Simulation summary

Crystal	Space group	System	experiment	Theory	Remark	Result
Pr9Ga4	I4/m	-	-	r2SCAN	-	CIELAB lightness 80; CIE 1976 a* coordinate 0.00; b* 0.00; CIELAB chroma 0.00
GeCl2Br2	C2/c	under 3 GPa	-	DD-RSH-CAM	-	theoretical minimum vertical band gap 5.984 eV
Mg2Sn4Se5Te	P3m1	-	-	MACE-MPA-0 (machine-learned potential)	-	bulk elastic modulus 46 GPa
SrBiGaO5	C2/c	-	-	r2SCAN	-	high-frequency dielectric constant ε∞ 4.30; ionic contribution to the dielectric constant 11.5; refr. index 2.07; optical birefringence 0.069; R (below Eg) 0.122; electronic polarizability volume 14.5 Å³ per formula unit
LiNbO3-type LiTaO3	-	-	optical gap 4.64 eV (single crystal, optical absorption)	an optimally tuned hybrid with spin-orbit coupling	-	theoretical energy band gap 5.9 eV
CsI2	C2/m	-	-	r2SCAN	-	frequency of the lowest Γ-point optical mode (negative values denote imaginary frequencies) 14.28 cm^-1
Sc3Zr6GaGe7Te	Pmmn	-	-	a learned potential, on a structure that the potential relaxed and DFT didn't	-	volume after relaxation with a machine-learning interatomic potential instead of DFT 19.26 Å3/atom; energy of formation ΔEf from a machine-learned interatomic potential at the geometry optimized with that potential rather than DFT -0.889 eV per atom; machine-learned force field energy above the hull of competing phases (MLFF-optimised geometry, not optimised by DFT) 32 meV per atom
VRh2Ir	P4/mmm	-	-	PBEsol	-	bulk elastic modulus 310 GPa
Y2MgRh5B2	P4/mbm	-	-	r2SCAN	-	interband contribution to ε2 at 3 eV 11; interband contribution to ε2 at 5 eV 9.6
La3Cu3In	Cmcm	-	-	r2SCAN	-	In 5s PDOS per atom integrated over occupied states 1.2; occupied In 5s band centre relative to EF -5.65 eV; In 5p PDOS per atom integrated over occupied states 2.5; occupied In 5p band centre relative to EF -1.74 eV
Tl2SeBr6	I4/m	-	-	r2SCAN+rVV10	doubtful: it includes the strain energy of another functional's geometry	formation energy -0.7 eV per atom
Sc2AsTe	P63/mmc	-	-	r2SCAN	-	stiffness matrix element C11 140 GPa; stiffness matrix element C12 44.7 GPa; stiffness matrix element C13 53.0 GPa; stiffness matrix element C33 141 GPa; stiffness matrix element C44 67.6 GPa
RhAg	Pm-3m	-	-	PBEsol+DMFT	-	theoretical energy band gap 0.0 eV
SnTeSe4	P2/m	holes	-	HSE06 + SOC	-	300 K Seebeck coefficient when doped to 1e+18 carriers per cubic centimeter 486 μV/K; 300 K Seebeck coefficient when doped to 1e+19 carriers per cubic centimeter 368 μV/K; 300 K Seebeck coefficient when doped to 1e+20 carriers per cubic centimeter 191 μV/K; 300 K Seebeck coefficient when doped to 1e+21 carriers per cubic centimeter 67 μV/K
PrPt4In	F-43m	-	-	r2SCAN	-	volume-specific absorption cross-section σ_abs/V of a small sphere in H₂O (400–700 nm) 13 μm²/μm³; volume-specific absorption cross-section σ_abs/V of a small sphere in H₂O (700–1350 nm) 4.5 μm²/μm³
Cs3NiF7	P4/mbm	-	-	r2SCAN	The zero-point shift is larger than 1.5 eV, far beyond any that we have tested, so it's doubtful; By 300 K the gap moves by over half of itself, which is too much for a theory of second order	mean ε∞ 2.50; average static dielectric constant 7.4; mean energy ⟨ħω⟩ of the polar phonon modes 22 meV; mean phonon frequency 29 meV
breithauptite (NiSb)	P63/mmc	-	density 8.23 g/cm³ (breithauptite, specific gravity)	r2SCAN	-	density 8.75 g/cm^3; formation energy with respect to competing phases -76 meV per atom; cohesive energy (E_coh) 3.85 eV per atom; N(EF) 0.43 per eV per atom
CuAu-type NiPt	-	-	-	HSE06	without LO-TO splitting	highest Γ-point phonon frequency 224 cm^-1
Ni6Sn2P	P-62m	-	-	r2SCAN	-	first-neighbor distance r(Ni–P) 2.22 Å; first-neighbor distance r(Ni–Sn) 2.53 Å
NbCo3Al2	P4/mmm	under 5 GPa	-	PBEsol	-	mean atomic volume 12 Å3/atom
amorphous W70Si30	-	-	-	r2SCAN	a learned potential made the glass; not converged	thermoelectric power at 300 K -1.8 μV/K
SrCr(PO4)2	C2/m	-	-	r2SCAN+U	-	Sr-site Vzz -8.17 ×10²¹ V/m²; strontium electric field gradient (EFG) asymmetry parameter 0.24; Sr NQCC (absolute value) 60.3 MHz; highest nuclear quadrupole resonance frequency of strontium 9.99 MHz; Cr-site Vzz 6.87 ×10²¹ V/m²; chromium electric field gradient (EFG) asymmetry parameter 0.69
VCrFeSi	F-43m	-	-	PBEsol+DMFT	-	maximum PM-phase persistent d-shell moment 0.437 μB; maximum instantaneous local moment of a d shell 1.909 μB
PdGeTeO6	P-31c	-	-	r2SCAN	-	magnetic moment 0.0 μB/atom
Fm-3m Al(111) on I222 Ag2BaSnSe4(001), fit 3	-	-	-	r2SCAN+rVV10	this method failed a lab check: work of separation	work of separation per unit area 0.888 J/m^2
CoSi3P3	P21	(100) surface, ending in half a plane of Si over P, from the bulk band edges	-	HSE06	-	surface ionisation energy 5.8 eV
InSb2S4Cl	C2/m	-	band gap 1.8 eV (UV-vis diffuse reflectance)	HSE06	-	theoretical smallest direct band-gap energy Eg,dir 2.25 eV; theoretical band gap in the presence of spin-orbit coupling 2.14 eV
NaAgPb2Br6	R3	-	-	r2SCAN+rVV10 shifted to the HSE06 gap	-	long-wavelength limit of the optical refractive index n∞ 2.09; high-frequency dielectric constant ε∞ 4.36; real part of the complex refractive index at 589 nm 2.18; birefringence in the long-wavelength limit 0.029; birefringence at a wavelength of 589 nm 0.035; constringence 16
β-Sn	I41/amd	under uniaxial strain of +1.2% in the [001] direction	-	SG4	-	DOS near EF (about ±0.2 eV) 0.460 states/eV per atom; average Fermi velocity 12.87 10⁵ m/s; strain energy Es 0.717 meV per atom; uniaxial stress (+ tensile, − compressive) 0.868 GPa
SrCaPI	R3m	-	-	PBEsol	-	bulk elastic modulus 34 GPa
film of rhombohedral PdCoO2 (01-12) on monoclinic HfO2 (11-1)	-	-	-	r2SCAN+rVV10	-	shortest nearest-neighbour distance across the interface 1.86 Å; dipole potential step across the interface 0.01 eV
MgCdGa7	Imm2	-	-	HSE06	-	theoretical energy band gap 0.0 eV